DFT results

Ta2MoB6 (space group P6/mmm) | r2SCAN | B–B nearest-neighbor distance 1.76 Å | Mo–B nearest-neighbor distance 2.43 Å | Ta–B nearest-neighbor distance 2.43 Å
ordered Mg0.5Cd0.5Se (space group P-4m2), n-type carriers | r²SCAN + SOC | Seebeck coefficient (1e+18 cm⁻³ doping, 600 K) -360 μV K⁻¹ | Seebeck coefficient (1e+19 cm⁻³ doping, 600 K) -175 μV K⁻¹ | Seebeck coefficient (1e+20 cm⁻³ doping, 600 K) -55 μV K⁻¹
monolayer ZrS2 on Pb(110) | r²SCAN+rVV10 with HSE06 band edges (remark: this method failed a lab check: a barrier's change between two contacts, against spectra) | electron barrier height 0.285 eV | hole barrier height 1.70 eV
ordered BeTe0.5Se0.5 (space group I-42d) | a learned potential, Reuss's bound at 300 K, on a structure that the potential relaxed and DFT didn't | MLFF Reuss bound on the bulk modulus at T = 300 K 71.6 GPa
Ba3Bi4O12 (310) surface (space group Im-3m), 2 O termination above O and, on the other side, 2 O termination above Ba2Bi2O2 | r2SCAN | average surface energy 0.80 J m⁻² | mean tensile surface stress τ (in-plane average) 0.8 N/m
Y2CoTiO6 (space group P21/c) | r²SCAN+U shifted to the HSE06 gap | refractive index at 19° from [001] at a wavelength of 589 nm 2.17 | index of refraction at 589 nm along a principal axis tilted 15° from a 2.22 | refractive index along the b axis at 589 nm 2.24
FrTl2IF2 (space group P21/m) | r²SCAN+rVV10 | EFG Vzz (Fr) 18.4 ×10²¹ V/m² | asymmetry parameter η of the Fr EFG tensor 0.95 | EFG Vzz (I) 8.64 ×10²¹ V/m² | asymmetry parameter η of the I EFG tensor 0.65 | size of the I NMR quadrupolar coupling CQ 144 MHz | highest-frequency I NQR line 40.3 MHz
P42/mnm IrO2(100) on a R-3m RbLaSe2(10-14) substrate | r²SCAN+rVV10 | shortest interatomic distance across the interface 2.16 Å | interface dipole potential step ΔV 2.51 eV
magnesium titanium trioxide (MgTiO3) (space group I4/mcm) | r2SCAN | volume 10.4 Å^3/atom [expt.: MgTiO3 (R-3): volume = 10.25 Å³/atom (diffraction)]
LaYFe2Si4 (space group Pm) | r2SCAN | bulk modulus B0 97 GPa
Te42Si41Ge17 glass | r²SCAN with HSE06's shift (remark: a learned potential made the glass; this method failed a lab check: Tauc gap, between like materials) | calculated band gap energy by the Tauc method 0.847 eV
Sc2Ir6C (space group Fm-3m) | r2SCAN | volume 14.1 Å^3/atom
La2PtSi2 (space group C2/m) | r2SCAN | L* value 73 | redness (a*) 2 | CIELAB b* 4 | CIELAB chroma C* 4
Ag2BeGeO4 (space group I-4), temp. 300 K | r2SCAN | phonon frequency below which 50% of the heat is carried 53 cm-1 | phonon frequency below which 90% of the heat is carried 314 cm-1
Rb2PaCl7 (space group C2/c) | r²SCAN+rVV10 | volume 28.5 Å^3/atom
Fm-3m Al(111) on a C2/m AlNbO4(110) substrate | r²SCAN+rVV10 | shortest interatomic distance across the interface 1.83 Å | interface dipole potential step ΔV 0.156 eV
brannerite-type magnesium metavanadate, Mg 2p3/2 level | HSE06 | EB measured from E_VBM 47.02 eV
ZrAgAl (space group Pnma) | r2SCAN | unscreened Drude ħω_p 2.04 eV | minimum Drude plasma frequency over polarization directions 1.85 eV | lowest bulk plasmon energy 13.91 eV | negative of the ratio of the real to the imaginary part of the permittivity at 633 nm 0.12 | solar absorptance of an opaque sample 43 % | VLT (10 nm film) 28 %
Sc3Pt2Al (space group Immm), under biaxial strain of -2% in the (001) plane | r2SCAN | D(E) averaged from about 0.2 eV below to about 0.2 eV above EF 0.580 states/eV per atom | elastic strain energy 8.068 meV per atom | avg. in-plane stress (+ = tension) -3.633 GPa
Ca2HfS4 (space group Pbam) | r2SCAN | ratio of bulk modulus to shear modulus 1.90 | longitudinal sound velocity 5.17 km/s | transverse sound velocity 2.88 km/s | mean sound velocity vm 3.21 km/s | Debye temperature θD 337 K | κ_min 0.76 W/(m·K)
C16H24CoN6O12 (space group P-1) | r²SCAN+rVV10 | EFG Vzz (Co) -14.1 ×10²¹ V/m² | asymmetry parameter η of the Co EFG tensor 0.17 | size of the Co NMR quadrupolar coupling CQ 143 MHz | highest-frequency Co NQR line 30.6 MHz
Ni3(AsO4)2 (space group P-1), at 300 K | r²SCAN+U | lattice thermal conductivity κL 4.9 W/(m·K) | κ_lat without phonon-isotope scattering 4.9 W/(m·K) | lattice thermal conductivity at a grain size of 100 nm 3.8 W/(m·K) | lattice thermal diffusivity αL 1.7 mm²/s | constant-volume heat capacity 2.83 MJ/(m³ K) | anharmonic linewidth/frequency (heat-capacity-weighted, %) 2.5
Hf2CoCuGe2 (space group P3m1) | r2SCAN | volume-normalised absorption cross-section of a small spherical particle in water over 400–700 nm 9.6 μm²/μm³ | volume-normalised absorption cross-section of a small spherical particle in water over 700–1350 nm 3.1 μm²/μm³
WNiIr2 (space group I4/mmm) | r2SCAN | worst-axis ρ0λ 9.15 ×10⁻¹⁶ Ω m² | spin polarization of the current 3 %